{"compound": "elpasolite YNaRb2F6", "method": "PET-MAD, by thermodynamic integration", "melting point by a universal potential [K]": 1053, "heat of fusion by a universal potential [kJ/mol]": 104, "change of volume on melting by a universal potential [%]": 13.6}
{"compound": "AlNaSi", "space_group": "P4/nmm", "method": "PET-OMAD-S (machine-learned potential)", "entropy at 298.15 K [J/(mol K)]": 85.92}
{"compound": "HfZrO4", "space_group": "I4_1/a", "method": "GGA-PBEsol", "lowest optical phonon at the zone centre (negative if imaginary) [cm⁻¹]": 85.74, "mean linear thermal expansion coefficient at 300 K [10⁻⁶/K]": 10.70, "thermal expansion coefficient across the c axis at 300 K [10⁻⁶/K]": 8.958, "thermal expansion coefficient along the c axis at 300 K [10⁻⁶/K]": 14.18, "mean Grüneisen parameter at 300 K": 2.151, "heat capacity at constant pressure at 300 K [J/(mol K)]": 116.04}
{"compound": "AlKSiO4", "space_group": "I-4", "method": "a learned potential, harmonic, on a structure that the potential relaxed and DFT didn't", "ratio of the lowest phonon gap's upper edge to its lower (1 if there is no gap) by a learned potential": 1.02, "zero-point energy by a learned potential [meV per atom]": 86.2, "vibrational entropy at 298 K by a learned potential [J/(mol K)]": 130.9, "measured": "K2Al2Si2O8 (phase not stated): standard entropy 266.1 J/(mol K) (298 K)"}
{"compound": "RhLaSi3", "space_group": "I4mm", "method": "r2SCAN, quasi-harmonic to first order, at constant pressure, with the electrons' part, if any", "heat capacity at constant pressure at 300 K by r2SCAN [J/(mol K)]": 115.5}
{"compound": "ZrGe", "space_group": "Cmcm", "system": "element: Ge", "method": "PBEsol, harmonic", "ratio of the lowest phonon gap's upper edge to its lower (1 if there is no gap) by PBEsol": 1, "zero-point energy by PBEsol [meV per atom]": 33.5, "vibrational entropy at 298 K by PBEsol [J/(mol K)]": 61.2, "mean frequency of Ge's vibrations by PBEsol [cm⁻¹]": 186, "mean force constant of Ge by PBEsol [N/m]": 161, "root-mean-square displacement of Ge along one axis at 0 K by PBEsol [Å]": 0.0377}
{"compound": "HfGe2", "space_group": "Cmcm", "system": "element: Ge", "method": "PET-OMAD, harmonic (on a structure that the potential relaxed and DFT didn't)", "ratio of the lowest phonon gap's upper edge to its lower (1 if there is no gap) by a learned potential": 1, "zero-point energy by a learned potential [meV per atom]": 27.9, "vibrational entropy at 298 K by a learned potential [J/(mol K)]": 105.9, "harmonic heat capacity at 298 K by a learned potential [J/(mol K)]": 71.4, "mean frequency of Ge's vibrations by a learned potential [cm⁻¹]": 166, "root-mean-square displacement of Ge along one axis at 298 K by a learned potential [Å]": 0.077}
{"compound": "B3 AlAs", "method": "GGA-PBE", "mean linear thermal expansion coefficient at 300 K [10⁻⁶/K]": 4.754, "mean Grüneisen parameter at 300 K": 0.614, "heat capacity at constant pressure at 300 K [J/(mol K)]": 44.48, "entropy at 298.15 K [J/(mol K)]": 55.50, "measured": "linear thermal expansion coefficient 5.2 10⁻⁶/K (300 K), Grüneisen parameter 0.66 (high-temperature value, thermal expansion), heat capacity 46 J/(mol K) (single crystal), standard entropy 60.2 J/(mol K) (cubic, 298 K)"}
{"compound": "Ni5CaSi3", "space_group": "Cmcm", "system": "temperature: 300", "method": "PET-MAD, anharmonic (SCPH), at 300 K, on a structure that the potential relaxed and DFT didn't", "volume at 300 K by SCPH in a learned potential [Å³ per atom]": 13.74, "vibrational entropy at 300 K by SCPH in a learned potential [J/(mol K)]": 227.7}
{"compound": "CsCl-type GaRu", "method": "GGA-PBEsol", "mean linear thermal expansion coefficient at 300 K [10⁻⁶/K]": 10.41, "mean Grüneisen parameter at 300 K": 2.382, "heat capacity at constant pressure at 300 K [J/(mol K)]": 49.24, "entropy at 298.15 K [J/(mol K)]": 65.92}
{"compound": "AlScN2", "space_group": "P4/mmm", "method": "GGA-PBEsol", "entropy at 298.15 K [J/(mol K)]": 62.40}
{"compound": "hexagonal Na3Sb", "space_group": "P63/mmc", "method": "PET-OMAD-S (machine-learned potential)", "lowest optical phonon at the zone centre (negative if imaginary) [cm⁻¹]": 45.68, "mean linear thermal expansion coefficient at 300 K [10⁻⁶/K]": 27.55, "thermal expansion coefficient across the c axis at 300 K [10⁻⁶/K]": 35.38, "thermal expansion coefficient along the c axis at 300 K [10⁻⁶/K]": 11.88, "mean Grüneisen parameter at 300 K": 1.160, "heat capacity at constant pressure at 300 K [J/(mol K)]": 99.48}
{"compound": "PdIn", "space_group": "Pm-3m", "method": "PET-OMAD-S (machine-learned potential)", "mean linear thermal expansion coefficient at 300 K [10⁻⁶/K]": 17.92, "mean Grüneisen parameter at 300 K": 2.883, "heat capacity at constant pressure at 300 K [J/(mol K)]": 50.90, "entropy at 298.15 K [J/(mol K)]": 87.00}
{"compound": "Heusler SnPd2Y", "method": "GGA-PBEsol", "lowest optical phonon at the zone centre (negative if imaginary) [cm⁻¹]": 66.95, "mean linear thermal expansion coefficient at 300 K [10⁻⁶/K]": 18.64, "mean Grüneisen parameter at 300 K": 3.196, "heat capacity at constant pressure at 300 K [J/(mol K)]": 103.92, "entropy at 298.15 K [J/(mol K)]": 184.00}
{"compound": "rock-salt CaS", "system": "at 1 GPa", "method": "GGA-PBE", "mean linear thermal expansion coefficient at 300 K [10⁻⁶/K]": 13.38, "mean Grüneisen parameter at 300 K": 1.470, "heat capacity at constant pressure at 300 K [J/(mol K)]": 46.92, "entropy at 298.15 K [J/(mol K)]": 56.54, "measured": "CaS (B1, Fm-3m) at ambient pressure: standard entropy 56.5 J/(mol K) (298 K); CaS (Fm-3m) at ambient pressure: heat capacity 47.4 J/(mol K) (300 K); CaS (rock salt, Fm-3m) at ambient pressure: linear thermal expansion coefficient 17 10⁻⁶/K (298 K)"}
{"compound": "Pb2Pt", "space_group": "Pa-3", "method": "a learned potential, harmonic, on a structure that the potential relaxed and DFT didn't", "ratio of the lowest phonon gap's upper edge to its lower (1 if there is no gap) by a learned potential": 1, "zero-point energy by a learned potential [meV per atom]": 15.5, "vibrational entropy at 298 K by a learned potential [J/(mol K)]": 154.8}
{"compound": "Cs4N9Br", "space_group": "Im-3", "method": "a learned potential, harmonic, on a structure that the potential relaxed and DFT didn't", "ratio of the lowest phonon gap's upper edge to its lower (1 if there is no gap) by a learned potential": 1.06, "zero-point energy by a learned potential [meV per atom]": 75.7, "vibrational entropy at 298 K by a learned potential [J/(mol K)]": 484}
{"compound": "SnZr3", "space_group": "Pm-3m", "method": "r2SCAN, harmonic", "ratio of the lowest phonon gap's upper edge to its lower (1 if there is no gap) by r2SCAN": 1, "zero-point energy by r2SCAN [meV per atom]": 24.0, "vibrational entropy at 298 K by r2SCAN [J/(mol K)]": 155.2}
{"compound": "PtTaSi", "space_group": "Pnma", "system": "element: Pt", "method": "PBEsol, harmonic", "ratio of the lowest phonon gap's upper edge to its lower (1 if there is no gap) by PBEsol": 1.97, "zero-point energy by PBEsol [meV per atom]": 36.8, "vibrational entropy at 298 K by PBEsol [J/(mol K)]": 97.8, "mean frequency of Pt's vibrations by PBEsol [cm⁻¹]": 116, "mean force constant of Pt by PBEsol [N/m]": 195, "root-mean-square displacement of Pt along one axis at 0 K by PBEsol [Å]": 0.0298}
{"compound": "Cs2AgBi", "space_group": "Cmcm", "method": "r2SCAN+rVV10, harmonic, at constant volume", "harmonic heat capacity at 298 K by r2SCAN [J/(mol K)]": 98.8}
{"compound": "HfNiSi", "space_group": "F-43m", "method": "GGA-PBEsol", "lowest optical phonon at the zone centre (negative if imaginary) [cm⁻¹]": 245.4, "mean linear thermal expansion coefficient at 300 K [10⁻⁶/K]": 6.903, "mean Grüneisen parameter at 300 K": 1.461, "heat capacity at constant pressure at 300 K [J/(mol K)]": 67.71, "entropy at 298.15 K [J/(mol K)]": 79.56, "birefringence (extraordinary less ordinary index)": 0.000}
{"compound": "K2BaSrAs2", "space_group": "P-6m2", "method": "a learned potential, harmonic, on a structure that the potential relaxed and DFT didn't", "ratio of the lowest phonon gap's upper edge to its lower (1 if there is no gap) by a learned potential": 1, "zero-point energy by a learned potential [meV per atom]": 19.3, "vibrational entropy at 298 K by a learned potential [J/(mol K)]": 266.4}
{"compound": "CoZnLa2O6", "space_group": "R-3", "method": "PBEsol, harmonic", "top of the phonon spectrum by PBEsol [cm⁻¹]": 669, "most imaginary phonon (negative, or 0 if there is none) by PBEsol [cm⁻¹]": 0, "lowest optical phonon at Γ (negative if imaginary) by PBEsol [cm⁻¹]": 63, "harmonic heat capacity at 298 K by PBEsol [J/(mol K)]": 204}
{"compound": "FeTbC2", "space_group": "Amm2", "method": "r2SCAN, quasi-harmonic to first order, at constant pressure, with the electrons' part, if any", "heat capacity at constant pressure at 300 K by r2SCAN [J/(mol K)]": 75.6}
{"compound": "fergusonite NbLaO4", "system": "at 8 GPa", "method": "PET-OMAD-S (machine-learned potential)", "lowest optical phonon at the zone centre (negative if imaginary) [cm⁻¹]": 97.18, "mean linear thermal expansion coefficient at 300 K [10⁻⁶/K]": 6.784, "mean Grüneisen parameter at 300 K": 1.245, "heat capacity at constant pressure at 300 K [J/(mol K)]": 118.62, "entropy at 298.15 K [J/(mol K)]": 129.66, "measured": "NbLaO4 (fergusonite, C2/c): linear thermal expansion coefficient 15.3 10⁻⁶/K (298 to 773 K, undoped, on cooling in moist Ar, dilatometry)"}
{"compound": "matlockite-type SrFCl", "method": "GGA-PBEsol", "lowest optical phonon at the zone centre (negative if imaginary) [cm⁻¹]": 104.8, "mean linear thermal expansion coefficient at 300 K [10⁻⁶/K]": 21.76, "thermal expansion coefficient across the c axis at 300 K [10⁻⁶/K]": 25.95, "thermal expansion coefficient along the c axis at 300 K [10⁻⁶/K]": 13.40, "mean Grüneisen parameter at 300 K": 1.789, "heat capacity at constant pressure at 300 K [J/(mol K)]": 72.24}
{"compound": "2H-CuAlO2", "space_group": "P63/mmc", "method": "PET-OMAD-S (machine-learned potential)", "entropy at 298.15 K [J/(mol K)]": 68.96, "measured": "CuAlO2 (R-3m): standard entropy 67 J/(mol K) (298 K)"}
{"compound": "Pr2MgCu6", "space_group": "C2/m", "method": "a learned potential, quasi-harmonic to first order, at constant pressure, on a structure that the potential relaxed and DFT didn't", "heat capacity at constant pressure at 300 K by a learned potential [J/(mol K)]": 221.4}
{"compound": "NBrO2F4", "space_group": "C2/m", "method": "a learned potential, harmonic, at constant volume, on a structure that the potential relaxed and DFT didn't", "harmonic heat capacity at 298 K by a learned potential [J/(mol K)]": 156.0}
{"compound": "SiGe", "space_group": "P-3m1", "method": "GGA-PBEsol", "lowest optical phonon at the zone centre (negative if imaginary) [cm⁻¹]": 72.22, "mean linear thermal expansion coefficient at 300 K [10⁻⁶/K]": 3.680, "thermal expansion coefficient across the c axis at 300 K [10⁻⁶/K]": 3.495, "thermal expansion coefficient along the c axis at 300 K [10⁻⁶/K]": 4.051, "mean Grüneisen parameter at 300 K": 0.532, "heat capacity at constant pressure at 300 K [J/(mol K)]": 43.30}
{"compound": "LiYPt2As2", "space_group": "P63/mmc", "system": "at: M", "method": "a learned potential, harmonic, on a structure that the potential relaxed and DFT didn't", "ratio of the lowest phonon gap's upper edge to its lower (1 if there is no gap) by a learned potential": 1.26, "zero-point energy by a learned potential [meV per atom]": 31.0, "vibrational entropy at 298 K by a learned potential [J/(mol K)]": 217.2, "lowest phonon at M (negative if imaginary) by a learned potential [cm⁻¹]": 41}
{"compound": "Pd2KBr5", "space_group": "Fdd2", "method": "a learned potential, harmonic, on a structure that the potential relaxed and DFT didn't", "ratio of the lowest phonon gap's upper edge to its lower (1 if there is no gap) by a learned potential": 1.08, "zero-point energy by a learned potential [meV per atom]": 23.7, "vibrational entropy at 298 K by a learned potential [J/(mol K)]": 344.0}